{"compound": "BaPtAgIn", "space_group": "R3m", "method": "r2SCAN", "electrons per atom (filled shells, Ba 5p)": 6.0, "band centre from the Fermi level (filled shells, Ba 5p) [eV]": -14.00, "electrons per atom (filled shells, Pt 5d)": 9.3, "band centre from the Fermi level (filled shells, Pt 5d) [eV]": -2.88, "electrons per atom (filled shells, Ag 4d)": 9.8, "band centre from the Fermi level (filled shells, Ag 4d) [eV]": -5.19}
{"compound": "NaCa2Ge3O8(OH)", "space_group": "P-1", "method": "r2SCAN", "magnetic moment [μB/atom]": 0.00}
{"compound": "orthorhombic K2TlBr3", "space_group": "Immm", "method": "r²SCAN+rVV10", "mean phonon frequency (K) [cm-1]": 113, "mean phonon frequency (Tl) [cm-1]": 43, "mean phonon frequency (Br) [cm-1]": 75}
{"compound": "orthorhombic SrCu2GeSe4", "space_group": "Ama2", "method": "r²SCAN shifted to the HSE06 gap", "refractive index at 589 nm (along a)": 3.25, "refractive index at 589 nm (along b)": 3.03, "refractive index at 589 nm (along c)": 3.43}
{"compound": "orthorhombic Ba2LaAlTe5", "space_group": "Cmc21", "system": "at 300 K", "method": "r²SCAN+rVV10", "cubic forces at classical thermal displacements percent of harmonic": 21, "four phonon percent of heat carrying phonons scattering": 13, "tunnelling percent of conductivity": 8}
{"compound": "monoclinic Co2Ni3Rh", "space_group": "C2/m", "method": "r2SCAN", "mean Bader basin volume (Co) [Å³]": 10.4, "mean Bader basin volume (Ni) [Å³]": 10.8, "mean Bader basin volume (Rh) [Å³]": 14.3}
{"compound": "orthorhombic Li4Ca(BO3)2", "space_group": "Pnnm", "system": "fluorine-on-oxygen substitution, site 4g at 0.25 0.86 0", "method": "HSE06", "transition level above valence band (+1/-1) [eV]": 4.90, "transition level below conduction band (+1/-1) [eV]": 1.79}
{"compound": "BiVO4", "space_group": "Pbcn", "system": "N on O's site, site 8d at 0.15 0.31 0.04", "method": "r²SCAN with HSE06 band edges", "transition level above valence band (+3/+2) [eV]": 1.39, "transition level below conduction band (+3/+2) [eV]": 2.34}
{"compound": "tetragonal Mn3Ni12Sn", "space_group": "P4/mmm", "method": "r2SCAN", "states at the Fermi level [per eV per atom]": 0.54}
{"compound": "tetragonal GeVO4", "space_group": "I41md", "system": "at 600 K", "method": "r²SCAN+U", "lattice thermal conductivity (a) [W/(m K)]": 8.0, "lattice thermal conductivity (b) [W/(m K)]": 8.0, "lattice thermal conductivity (c) [W/(m K)]": 10}
{"compound": "trigonal dimagnesium silicate (Mg2SiO4)", "space_group": "P-3m1", "system": "silicon-on-magnesium antisite, site 3f at 0.5 0 0.5", "method": "r²SCAN with HSE06 band edges", "unpaired electrons (charge +2)": 0.00, "unpaired electrons (charge +1)": 1, "unpaired electrons (charge 0)": 0.00}
{"compound": "hexagonal tungsten monocarbide", "system": "+2.4% uniaxial strain along [0001]", "method": "rev-vdW-DF2", "volume [Å³/atom]": 10.6, "expt.": "unstrained WC (P-6m2): volume 10.32 Å³/atom (diffraction)"}
{"compound": "rhombohedral ZnGaAsS", "space_group": "R3m", "system": "lithium-on-zinc substitution, in the growth that favours it most", "method": "r²SCAN with HSE06 band edges", "formation energy with Fermi level in mid gap [eV]": -0.17}
{"compound": "trigonal LuCrPoO6", "space_group": "P-31c", "method": "r2SCAN", "calculated least direct gap [eV]": 0.72, "calculated band gap with spin-orbit coupling [eV]": 0.65}
{"compound": "monoclinic AuGeP", "space_group": "C2", "system": "electrons as charge carriers", "method": "HSE06 + SOC", "highest power factor over relaxation time (with a coefficient of at least 100 microvolt per K, 300 K) [×10¹⁰ W/(m K² s)]": 5.3, "highest power factor over relaxation time (with a coefficient of at least 100 microvolt per K, 600 K) [×10¹⁰ W/(m K² s)]": 45}
{"compound": "orthorhombic Sr3PbO4", "space_group": "Amm2", "method": "vdW-DF2", "formation energy [eV/atom]": -2.72}
{"compound": "orthorhombic BaGa2Se4", "space_group": "Cccm", "system": "gallium-on-selenium antisite, site 8k at 0.25 0.25 0.16", "method": "HSE06", "remark": "further charges may be stable", "transition level above valence band (+3/+1) [eV]": 0.67, "transition level below conduction band (+3/+1) [eV]": 2.14, "transition level above valence band (+1/0) [eV]": 2.03, "transition level below conduction band (+1/0) [eV]": 0.78, "transition level above valence band (0/-1) [eV]": 2.13, "transition level below conduction band (0/-1) [eV]": 0.68}
{"compound": "Cu2ZnIn", "space_group": "P4/mmm", "method": "r2SCAN", "field gradient Vzz (Cu) [×10²¹ V/m²]": -0.61, "field gradient's asymmetry (Cu)": 0.04, "quadrupole coupling size (Cu) [MHz]": 3.23, "highest NQR line (Cu) [MHz]": 1.61, "field gradient Vzz (Zn) [×10²¹ V/m²]": 2.40, "field gradient's asymmetry (Zn)": 0.00}
{"compound": "orthorhombic GeSi11", "space_group": "Pmm2", "method": "LDA", "lowest optical phonon at the zone centre (negative if imaginary) [cm⁻¹]": 90.93}
{"compound": "monoclinic CaP2", "space_group": "P21/c", "method": "r²SCAN + SOC", "remark": "The undoped crystal's own electrons and holes change the coefficient by 10 μV/K or more up to 10¹⁸ per cm³ at 900 K, and the second set's often at heavier doping and lower temperature too. Those values hang on the gap, and on giving electrons and holes the same relaxation time. r2SCAN usually makes a gap too narrow. HSE06 gives these bands a gap of 1.52 eV", "undoped Seebeck coefficient with scattering by density of states (600 K) [μV/K]": 532, "undoped Seebeck coefficient with scattering by density of states (900 K) [μV/K]": 362}
{"compound": "tetragonal ordered Cd0.5Zn0.5S", "space_group": "I-42d", "method": "r2SCAN", "remark": "signs depend on the cell's orientation", "Pockels coefficient (r63) [pm/V]": -2.70, "Pockels coefficient (r41) [pm/V]": -2.51}
{"compound": "TaB2(10-12) [P6/mmm]/PtGeSe(010) [Pca21]", "method": "r²SCAN+rVV10", "remark": "this method failed a lab check: work of separation", "work of separation [J/m²]": 2.17}
{"compound": "tetragonal Sr2Cu2ZnO2S2", "space_group": "I4/mmm", "system": "(103) surface, Sr-terminated, with Cu beneath, from the bulk band edges", "method": "HSE06", "surface electron affinity [eV]": 1.30}
{"compound": "rhombohedral lead zirconate titanate 50/50 (Pb2ZrTiO6)", "space_group": "R3m", "system": "holes in the valence band", "method": "HSE06 + SOC", "Seebeck coefficient at 900 K (doping 1e+18 per cm³) [μV/K]": 695, "Seebeck coefficient at 900 K (doping 1e+19 per cm³) [μV/K]": 497, "Seebeck coefficient at 900 K (doping 1e+20 per cm³) [μV/K]": 301, "Seebeck coefficient at 900 K (doping 1e+21 per cm³) [μV/K]": 122}
{"compound": "hexagonal ordered Nb0.5Ta0.5Ir3", "space_group": "P-6m2", "method": "PBEsol", "formation energy [eV/atom]": -0.66}
{"compound": "InAl3P3Sb", "space_group": "P3m1", "method": "r²SCAN+D3(BJ)", "formation energy [eV/atom]": -0.45}
{"compound": "triclinic BaSbSe2F", "space_group": "P-1", "method": "HSE06 + SOC", "undoped Seebeck coefficient (900 K) [μV/K]": -832}
{"compound": "rhombohedral Pb3HgS3Se", "space_group": "R3m", "method": "r2SCAN", "volume [Å³/atom]": 25.8}
{"compound": "rhombohedral Mg4Ni5Sb4", "space_group": "R3m", "method": "r2SCAN", "electrons per atom (filled shells, Ni 3d)": 9.1, "band centre from the Fermi level (filled shells, Ni 3d) [eV]": -1.86, "electrons per atom (filled shells, Sb 5s)": 1.7, "band centre from the Fermi level (filled shells, Sb 5s) [eV]": -10.16, "electrons per atom (filled shells, Sb 5p)": 4.2, "band centre from the Fermi level (filled shells, Sb 5p) [eV]": -3.81}
{"compound": "orthorhombic MoPt2", "space_group": "Immm", "system": "(001) surface, Pt-terminated, with Mo beneath", "method": "r2SCAN", "surface energy [J/m2]": 2.50}
{"compound": "monoclinic Sn3HfO8", "space_group": "C2/m", "system": "on the lattice of Sn3GeO8", "method": "r2SCAN", "calculated smallest direct gap [eV]": 3.591}
{"compound": "orthorhombic MnPt4CoNi3", "space_group": "Imm2", "system": "+1% biaxial strain in the (001) plane", "method": "PBEsol+DMFT", "largest lasting moment of a d shell in the paramagnet [μB]": 3.586, "largest instantaneous moment of a d shell [μB]": 3.752}